First-principles data

Formula; Space group; System; Theory; Remark; Volume [Å³/atom]; lab value
tetragonal Au4La; I4/mmm; -; mBEEF; -; 21.2; -
Ru2Ge3; P-4c2; at 12 GPa; PBEsol; -; 14.2; Ru2Ge3 (P-4c2) at ambient pressure: volume = 14.76 Å³/atom (diffraction)
tetragonal Co7Cr; P4/mmm; -; PBEsol; doubtful; 10.3; -
cubic lithium zinc antimonide (LiZnSb); F-43m; -; r2SCAN+rVV10; -; 20.1; -
rhombohedral C3SbTi4; R-3m; -; r2SCAN; -; 12.6; -
monoclinic S4ScTa; P2/m; biaxial ε∥ = +0.8%, (100) plane; LDA; -; 19.5; -
Pd7PbP2; I4/mmm; +2.4% biaxial strain in the (001) plane; PBEsol; -; 15.9; -
monoclinic F5Li4MnO; C2/m; -; r2SCAN+U; -; 9.5; -